Calculated properties

We ran r2SCAN on rhombohedral NaBa(BH4)2 in R-3m and found that its total magnetic moment per atom is 0.00 μ_B/atom. When orthorhombic Ti2Co2Pt in Cmcm is calculated with r2SCAN, the total magnetic moment per atom is 0.00 μ_B/atom. When trigonal Pb2InSe2I in P3m1 is calculated with r2SCAN+rVV10, the total magnetic moment per atom is 0.00 μ_B/atom. We ran r2SCAN on tetragonal TcAl2 in I4/mmm and found that its total magnetic moment per atom is 0.27 μ_B/atom. When orthorhombic Ga3SbP2 in Imm2 is calculated with HSE06, the total magnetic moment per atom is 0.00 μ_B/atom. We ran r2SCAN+rVV10 on RbIr2Sb2 in I4/mmm and found that its total magnetic moment per atom is 0.00 μ_B/atom. Experimentally, La2CoMnO6 (P21/c) has a saturation moment per atom of 0.568 μB (powder, 5 K, vibrating-sample magnetometry at 5 T). We ran r2SCAN+U on rhombohedral La2CoMnO6 and found that its total magnetic moment per atom is 0.60 μ_B/atom. We ran HSEsol on monoclinic Y2CdSe4 in P2/m and found that its total magnetic moment per atom is 0.00 μ_B/atom. We ran HSE06 on trigonal ZnBe2N2 in P-3m1 and found that its total magnetic moment per atom is 0.00 μ_B/atom. We ran r2SCAN on BaLaF5 in P4/mmm and found that its total magnetic moment per atom is 0.00 μ_B/atom. When Rb2Na2ZnP2 in R-3m is calculated with r2SCAN, the total magnetic moment per atom is 0.00 μ_B/atom. When rhombohedral GdTiN2 in R-3m is calculated with PBE, the total magnetic moment per atom is 1.70 μ_B/atom.